Simulation summary

When MgCoB (P4/nmm) is calculated with r2SCAN, the ΔE_hull is 56 meV atom⁻¹, the cohesive energy is 4.37 eV per atom, the N(EF) is 0.21 per eV per atom, the unrenormalized Sommerfeld coefficient γ0 is 1.44 mJ/(mol K²) and the mass per unit volume is 4.51 g/cm3.
We ran r2SCAN on Sr2La3Si7 (P-62m) and found that its ΔE_hull is 28 meV atom⁻¹, its cohesive energy is 4.66 eV per atom, its N(EF) is 0.37 per eV per atom, its unrenormalized Sommerfeld coefficient γ0 is 10.4 mJ/(mol K²) and its mass per unit volume is 4.37 g/cm3.
We ran PBEsol+DMFT on VW3 (P4/mmm) and found that its Sommerfeld coefficient is 3.764 mJ/(mol K²).
We ran r2SCAN on Mg4ZnSn3 (P4/mmm) and found that its ΔE_hull is 138 meV atom⁻¹, its cohesive energy is 2.33 eV per atom, its N(EF) is 0.36 per eV per atom, its unrenormalized Sommerfeld coefficient γ0 is 6.88 mJ/(mol K²), its mass per unit volume is 4.89 g/cm3 and its formation enthalpy with spin-orbit coupling is -0.062 eV per atom.
When KRuO3 (R-3) is calculated with PBEsol+DMFT, the Sommerfeld coefficient is 7.085 mJ/(mol K²).
When manganese aluminium boride MAB phase (Mn2AlB2) (ε_[001] = +1%, uniaxial) is calculated with PBEsol+DMFT, the Sommerfeld coefficient is 21.145 mJ/(mol K²).
We ran PBEsol+DMFT on Lu2CuO4 (I4/mmm) (on the lattice of La2CuO4) and found that its Sommerfeld coefficient is 3.766 mJ/(mol K²).
We ran PBEsol+DMFT on a nanosheet of NbCo2Te3 (P21/m) (1-layer-thick film) and found that its Sommerfeld coefficient is 34.098 mJ/(mol K²).
We ran PET-OMAD-S (machine-learned potential) on PtPd2Mg (P4/mmm) and found that its min. optical phonon freq. at Γ (imag. as negative) is 137.1 cm⁻¹, its orientation-averaged linear thermal expansion coefficient αL(300 K) is 8.014 ppm/°C, its overall Grueneisen parameter (T = 300 K) is 1.563, its Cp (300 K) is 95.16 J/(mol K) and its entropy at 298.15 K is 136.16 J/(mol K).
When zincblende cadmium(II) selenide (CdSe) is calculated with r²SCAN+rVV10, the constant-volume heat capacity at 50 K is 22.2 J/(mol K), the constant-volume heat capacity at 100 K is 37.2 J/(mol K), the constant-volume heat capacity at 200 K is 46.0 J/(mol K), the constant-volume heat capacity at 298 K is 48.0 J/(mol K), the constant-volume heat capacity at 600 K is 49.4 J/(mol K) and the constant-volume heat capacity at 1000 K is 49.8 J/(mol K). Measurements on CdSe (α, P63mc) find a heat capacity of 49.43 J/(mol K) (298 K).
When BaNd2PdO5 (P4/mbm) is calculated with r2SCAN, the constant-volume heat capacity at 50 K is 45.9 J/(mol K), the constant-volume heat capacity at 100 K is 103.5 J/(mol K), the constant-volume heat capacity at 200 K is 162.9 J/(mol K), the constant-volume heat capacity at 298 K is 189.0 J/(mol K), the constant-volume heat capacity at 600 K is 214.2 J/(mol K) and the constant-volume heat capacity at 1000 K is 220.5 J/(mol K).
We ran r2SCAN on niobium monoarsenide (NbAs) (I41md) and found that its orientation-averaged linear thermal expansion coefficient αL(300 K) is 6.352 ppm/°C, its overall Grueneisen parameter (T = 300 K) is 1.503, its Cp (300 K) is 46.16 J/(mol K) and its entropy at 298.15 K is 54.80 J/(mol K). In the lab, NbAs (I41md) shows a heat capacity of 46.08 J/(mol K) (Weyl semimetal phase, single crystal, 300 K, thermal relaxation calorimetry).
When Ti2Au5As2 (P21/m) is calculated with PET-MAD, harmonic, on a structure that the potential relaxed and DFT didn't, the MLIP ratio of the top to the bottom of the first phonon gap (1 if gapless) is 1, the MLIP zero-point energy E_ZPE is 24.1 meV atom⁻¹ and the S_vib (298 K, MLIP) is 371.7 J/(mol K).
We ran r2SCAN on TlSr(CO3)2 (C2/c) and found that its ΔE_hull is 79 meV atom⁻¹, its cohesive energy is 5.38 eV per atom, its N(EF) is 0.11 per eV per atom, its unrenormalized Sommerfeld coefficient γ0 is 2.6 mJ/(mol K²), its mass per unit volume is 4.94 g/cm3 and its formation enthalpy with spin-orbit coupling is -1.746 eV per atom.
When Mg5Rh4Ir (P4/mmm) is calculated with r2SCAN, the ΔE_hull is 20 meV atom⁻¹, the cohesive energy is 4.18 eV per atom, the N(EF) is 0.52 per eV per atom, the unrenormalized Sommerfeld coefficient γ0 is 12.2 mJ/(mol K²), the mass per unit volume is 8.16 g/cm3 and the formation enthalpy with spin-orbit coupling is -0.426 eV per atom.
We ran r²SCAN+rVV10 on SrAu3Bi3 (P63/m) and found that its ΔE_hull is 2 meV atom⁻¹, its cohesive energy is 3.37 eV per atom, its N(EF) is 0.23 per eV per atom, its unrenormalized Sommerfeld coefficient γ0 is 3.85 mJ/(mol K²), its mass per unit volume is 11.55 g/cm3 and its formation enthalpy with spin-orbit coupling is -0.352 eV per atom.
We ran PBEsol+DMFT on L12 TiPt3 (Pm-3m) and found that its Sommerfeld coefficient is 2.992 mJ/(mol K²).
When TlGeI3 (Pnma) is calculated with r²SCAN+rVV10, the constant-volume heat capacity at 50 K is 90.5 J/(mol K), the constant-volume heat capacity at 100 K is 113.5 J/(mol K), the constant-volume heat capacity at 200 K is 121.5 J/(mol K), the constant-volume heat capacity at 298 K is 123.5 J/(mol K), the constant-volume heat capacity at 600 K is 124.5 J/(mol K) and the constant-volume heat capacity at 1000 K is 124.5 J/(mol K).
When Zn3BeS4 (R3m) is calculated with r2SCAN, the S_vib(50 K) is 17.6 J/(mol K), the S_vib(100 K) is 59.2 J/(mol K), the S_vib(200 K) is 141.6 J/(mol K), the S_vib(298 K) is 206.4 J/(mol K), the S_vib(600 K) is 336.0 J/(mol K) and the S_vib(1000 K) is 435.2 J/(mol K).
We ran r2SCAN on tritin tetraoxide (Sn3O4) (P42/mbc) and found that its S_vib(50 K) is 18.9 J/(mol K), its S_vib(100 K) is 54.6 J/(mol K), its S_vib(200 K) is 119.7 J/(mol K), its S_vib(298 K) is 172.2 J/(mol K), its S_vib(600 K) is 280.7 J/(mol K) and its S_vib(1000 K) is 366.8 J/(mol K).
When amorphous Si55N22H17O6 at 2.617 g/cm³ is calculated with r²SCAN+rVV10 (remark: a learned potential made the glass), the vibrational entropy (300 K) is 1.58 k_B per atom and the vibrational zero-point energy is 112 meV atom⁻¹.
When the compound Cu4Al is calculated with r2SCAN, the volumetric change from elements to compound is -1.20 %, the heat of formation is -60.10 kJ/mol and the E_hull (compound itself excluded from the hull) is 17.80 kJ/mol.
When CoPtSi4 (P4/mmm) is calculated with PBEsol, the orientation-averaged linear thermal expansion coefficient αL(300 K) is 8.332 ppm/°C, the overall Grueneisen parameter (T = 300 K) is 1.721, the Cp (300 K) is 131.28 J/(mol K) and the entropy at 298.15 K is 138.06 J/(mol K).
We ran r²SCAN with the coupling to phonons on AlB2-type niobium diboride (P6/mmm) and found that its Sommerfeld constant from r2SCAN with any spin-orbit coupling correction included is 4.24 mJ/(mol K²). Measurements on NbB2 (P6/mmm) find a Sommerfeld coefficient of 2.331 mJ/(mol K²).
We ran r2SCAN on ScAg5 (P-62m) and found that its ΔE_hull is 56 meV atom⁻¹, its cohesive energy is 3.16 eV per atom, its N(EF) is 0.56 per eV per atom, its unrenormalized Sommerfeld coefficient γ0 is 7.98 mJ/(mol K²) and its mass per unit volume is 9.06 g/cm3.
We ran PBEsol+DMFT on WIrNiSi3 (Pmm2) and found that its Sommerfeld coefficient is 10.500 mJ/(mol K²).
We ran r²SCAN+rVV10 on Ag2AlGeSe4 (I-4) and found that its ΔE_hull is 100 meV atom⁻¹, its cohesive energy is 3.49 eV per atom, its N(EF) is 0.36 per eV per atom, its unrenormalized Sommerfeld coefficient γ0 is 6.72 mJ/(mol K²) and its mass per unit volume is 5.15 g/cm3.
When FeSi5 (I4/mcm) (-3% biaxial strain in the (001) plane) is calculated with PBEsol+DMFT, the Sommerfeld coefficient is 5.472 mJ/(mol K²).
We ran LDA on rocksalt strontium monoxide (SrO) and found that its orientation-averaged linear thermal expansion coefficient αL(300 K) is 11.36 ppm/°C, its overall Grueneisen parameter (T = 300 K) is 1.577, its Cp (300 K) is 45.28 J/(mol K) and its entropy at 298.15 K is 53.04 J/(mol K). Measurements on it find a linear thermal expansion coefficient of 13.7 10⁻⁶/K (NaCl type, mean coefficient on heating, labelled alpha-1000), a Grüneisen parameter of 1.68 (NaCl structure, thermodynamic), a heat capacity of 45 J/(mol K) (298.15 K, evaluated compilation) and a standard entropy of 54.4 J/(mol K) (298 K).
We ran r2SCAN on Lu4Zn5Ge6 (Cmc21) and found that its ΔE_hull is 0.0 meV atom⁻¹, its cohesive energy is 3.75 eV per atom, its N(EF) is 0.07 per eV per atom, its unrenormalized Sommerfeld coefficient γ0 is 2.6 mJ/(mol K²) and its mass per unit volume is 8.54 g/cm3.
When NiCoS2 (P-4m2) is calculated with PBEsol+DMFT, the Sommerfeld coefficient is 15.872 mJ/(mol K²).
We ran r2SCAN on MgZrAl2 (P4/mmm) and found that its ΔE_hull is 53 meV atom⁻¹, its cohesive energy is 4.05 eV per atom, its N(EF) is 0.27 per eV per atom, its unrenormalized Sommerfeld coefficient γ0 is 2.52 mJ/(mol K²) and its mass per unit volume is 3.84 g/cm3.